Computed values

Ge5Si (R3), In substituting for Si (site 2 of 2), 1 in 4; RPBE (remark: doubtful: it includes the strain energy of another functional's geometry); substitution energy: 0.6 eV
RbIrCl6 (R-3); r²SCAN+rVV10; mass per unit volume: 4.08 g/cc; cohesive energy (E$_{coh}$): 3.10 eV per atom
CuSb$_2$Sc (P4/nmm); r²SCAN+rVV10; average volume per atom: 21 Å³/atom
LaLi$_3$Sb$_2$ (P$\bar{3}$m1); r²SCAN with independent particles and G0W0's gap; electronic contribution to the relative permittivity at the independent-particle level: 12.33
pyrite-type OsS2 (Pa-3); GGA-PBEsol (remark: without LO-TO splitting); highest optical phonon frequency at Γ: 467 1/cm
Al$_3$BiO$_6$ (P$\bar{3}$); r²SCAN+rVV10; average volume per atom: 11 Å³/atom
F$_4$LiMn (C2/m); r²SCAN+rVV10; mass per unit volume: 3.61 g/cc; decomposition energy (negative if stable): 6 meV atom⁻¹; cohesive energy (E$_{coh}$): 4.44 eV per atom
AlB2-type yttrium diboride; GGA-PBEsol; average volume per atom: 12 Å³/atom; vs experiment: volume = 12.12 Å³/atom (diffraction)
Ca$_3$Sn (Pm$\bar{3}$m); r²SCAN; mass per unit volume: 3.18 g/cc; cohesive energy (E$_{coh}$): 2.90 eV per atom; electronic DOS g(E$_F$): 0.086 per eV per atom
AlMoTiW (F$\bar{4}$3m); r²SCAN; min. optical phonon freq. at Γ (imag. as negative): 132.6 1/cm
B2 ruthenium monoaluminide (Pm$\bar{3}$m); r²SCAN; room-temperature resistivity: 7 micro-ohm cm; vs experiment: resistivity = 14.3 μΩ cm (polycrystal, 300 K, van der Pauw)
rock salt lutetium(III) nitride; GGA-PBE; DOS near E$_F$ (about ±0.2 eV): 0.028 states/eV per atom